{"compound": "CuAlSe2", "space_group": "R3m", "method": "rev-vdW-DF2", "remark": "doubtful: it includes the strain energy of another functional's geometry", "ΔEf [eV atom⁻¹]": -0.5}
{"compound": "GaIn4PSb4", "space_group": "R3m", "method": "HSE06", "density of electronic states g(E) within roughly 0.2 eV on either side of the Fermi level [states/eV per atom]": 0.026}
{"compound": "NbWSi4C6", "space_group": "P3m1", "method": "SevenNet-0 (machine-learned potential)", "volume [Å³/atom]": 11}
{"compound": "AuMnSe2", "space_group": "Ibam", "method": "r2SCAN + spin-orbit coupling", "anisotropy constant K [MJ/m³]": 2.20, "magnetic anisotropy energy (MAE) [meV per magnetic atom]": 1.3}
{"compound": "NbAu3Se3Te", "space_group": "R3m", "method": "PBEsol", "elastic constant C13 [GPa]": 25.23, "elastic constant C33 [GPa]": 48.48, "elastic constant C44 [GPa]": 21.72, "median photon energy of the optical transitions [eV]": 3.306, "VRH Poisson's ratio": 0.275, "longitudinal wave speed cL in a polycrystal [km s⁻¹]": 2.754}
{"compound": "ZnPt4La2Ge3", "space_group": "P-4m2", "method": "r2SCAN", "ΔEf [eV atom⁻¹]": -1.0}
{"compound": "cubic scandium fluoride", "method": "r2SCAN+rVV10", "volume [Å³/atom]": 16, "experiment": "volume 16.15 Å³/atom (300 K, diffraction)"}
{"compound": "Rh8Y3Ca", "space_group": "R3m", "method": "r2SCAN", "DOS at the Fermi level [per eV per atom]": 0.53}
{"compound": "Ga5Ir6Co", "space_group": "Immm", "method": "r2SCAN", "cobalt electric field gradient (Vzz) [×10²¹ V/m²]": -0.74, "Co quadrupolar asymmetry parameter ηQ": 0.44, "Co NQCC (absolute value) [MHz]": 7.56, "highest zero-field quadrupole resonance frequency of the Co nuclei [MHz]": 1.59}
{"compound": "Ni9Fe2Ta", "space_group": "P4/mmm", "method": "r2SCAN", "bulk resistivity times mean free path along the axis where the product is largest [×10⁻¹⁶ Ω m²]": 155}
{"compound": "InPS4", "space_group": "C2/m", "method": "r2SCAN+rVV10", "11 component of the elastic stiffness tensor in Voigt notation [GPa]": 84.9, "12 component of the elastic stiffness tensor in Voigt notation [GPa]": 30.4, "13 component of the elastic stiffness tensor in Voigt notation [GPa]": 13.2, "22 component of the elastic stiffness tensor in Voigt notation [GPa]": 56.2, "23 component of the elastic stiffness tensor in Voigt notation [GPa]": 13.0, "33 component of the elastic stiffness tensor in Voigt notation [GPa]": 26.5}
{"compound": "CaSr2BN3", "space_group": "P4/mmm", "method": "r2SCAN + spin-orbit coupling", "c-axis Seebeck coefficient αc (undoped, T = 900 K) [uV/K]": -782}
{"compound": "C6H13NO3", "space_group": "P-1", "method": "r2SCAN+rVV10", "nitrogen electric field gradient (Vzz) [×10²¹ V/m²]": -3.51, "N quadrupolar asymmetry parameter ηQ": 0.86, "N NQCC (absolute value) [MHz]": 1.74, "highest zero-field quadrupole resonance frequency of the N nuclei [MHz]": 1.67}
{"compound": "praseodymium hexaboride (PrB6)", "space_group": "Pm-3m", "method": "r2SCAN-L", "ΔEf [eV atom⁻¹]": -0.5}
{"compound": "Al2Ir2NiFeZr2", "space_group": "P-4m2", "method": "r2SCAN", "Zr 4d contribution to N(EF) in states per eV per Zr atom": 0.29, "Fe 3d contribution to N(EF) in states per eV per Fe atom": 0.68, "Ni 3d contribution to N(EF) in states per eV per Ni atom": 0.66, "Ir 5d contribution to N(EF) in states per eV per Ir atom": 0.30, "Al 3p contribution to N(EF) in states per eV per Al atom": 0.22}
{"compound": "germanium ditelluride (GeTe2)", "space_group": "Fdd2", "method": "r2SCAN+rVV10", "conduction-band effective mass [mₑ]": 0.94}
{"compound": "panichiite (ammonium hexachlorostannate)", "method": "r2SCAN+rVV10", "linear pressure coefficient of Eg [meV/GPa]": -109, "computed bandgap volume deformation potential αV [eV]": 1.85, "computed rate of change of the minimum vertical gap with the natural logarithm of volume [eV]": 1.85, "B [GPa]": 17.0, "experiment": "bulk modulus 13.6 GPa (single crystal, 292 K, from single-crystal elastic constants)"}
{"compound": "Pt(111) on Ti-terminated Mn5Si3-structured Ti5Si3(0001)", "method": "r2SCAN+rVV10", "film–substrate separation [angstrom]": 1.09}
{"compound": "BiSbTe3", "space_group": "P2/m", "system": "conduction electrons", "method": "HSE06 + spin-orbit coupling", "peak thermoelectric power factor per relaxation time at room temperature [×10¹⁰ W/(m K² s)]": 5.8}
{"compound": "TcMnF6", "space_group": "Fm-3m", "system": "AFM stacking of FM (001) layers", "method": "WC", "remark": "doubtful: it includes the strain energy of another functional's geometry", "energy difference ΔE with respect to the ferromagnetically initialised state [meV per Mn atom]": 10.75}
{"compound": "monoclinic SrGeO3(11-1) with a tetragonal Pd4S(110) overlayer", "method": "r2SCAN+rVV10 with HSE06 band edges", "remark": "this method failed a lab check: a barrier's change between two metals on one substrate", "n-SBH [eV]": 1.52, "p-SBH [eV]": 3.75}
{"compound": "CdCu2SiTe2Se2", "space_group": "Fmm2", "method": "r2SCAN+rVV10", "computed energy gap [eV]": 0.6}
{"compound": "La3SiBr3", "space_group": "I4132", "method": "r2SCAN+rVV10", "real part of the dielectric function at 633 nm": 3.1, "imaginary part of the relative permittivity at 633 nm": 3.3}
{"compound": "C16H20N2O2", "space_group": "P1", "method": "r2SCAN+rVV10", "volume [Å³/atom]": 8}
{"compound": "ZrTiSnS6", "space_group": "R3", "method": "HSE06+D3(BJ)", "computed energy gap [eV]": 1.0}
{"compound": "tetragonal ZnSiAs2(110) grown on orthorhombic P(010)", "method": "r2SCAN+rVV10", "W_sep [J/m^2]": 0.28, "shortest nearest-neighbour distance across the interface [angstrom]": 3.28, "dipole potential step across the interface [eV]": -0.01}
{"compound": "Y2Ge", "space_group": "R-3", "method": "r2SCAN", "ΔEf [eV atom⁻¹]": -0.8}
{"compound": "BaAl2ZrO6", "space_group": "P21/c", "system": "+1.2% biaxial strain in the (001) plane", "method": "r2SCAN", "length of lattice vector a [angstrom]": 5.584, "unit-cell parameter b [angstrom]": 5.261, "c-axis length [angstrom]": 10.46, "volumetric mass density [g/cm³]": 4.546, "nearest-neighbor distance averaged over all atoms [angstrom]": 1.873, "shortest Zr nearest-neighbour distance [angstrom]": 2.010}
{"compound": "CrPdAgO4", "space_group": "Imma", "system": "absolute temperature 300 K", "method": "r2SCAN+U", "frequency at which the normalised accumulated lattice thermal conductivity reaches 50% [1/cm]": 69, "frequency at which the normalised accumulated lattice thermal conductivity reaches 90% [1/cm]": 290}
{"compound": "CuTaSi", "space_group": "Imma", "method": "r2SCAN", "plasma energy [eV]": 2.55, "rms band velocity at the Fermi level [×10⁵ m/s]": 5.34, "electrical resistivity times electron MFP [×10⁻¹⁶ Ω m²]": 42.6, "plasma frequency along the direction where it is lowest [eV]": 2.31, "maximum plasma frequency [eV]": 2.78, "electrical resistivity times electron mean free path (ρ·λ) for transport along the best axis [×10⁻¹⁶ Ω m²]": 37.1}
{"compound": "Ga2Pd2Lu", "space_group": "I4/mmm", "method": "PBEsol", "wavenumber of the lowest-lying optical phonon at the Brillouin zone centre (negative if imaginary) [1/cm]": 80.50}
{"compound": "Pd3NdS4", "space_group": "Pm-3n", "method": "r2SCAN", "shear modulus [GPa]": 34.0, "Young's modulus (Y) [GPa]": 92.7, "ν": 0.36, "volumetric mass density [g/cm³]": 6.43, "B [GPa]": 112, "universal elastic anisotropy (AU)": 0.00}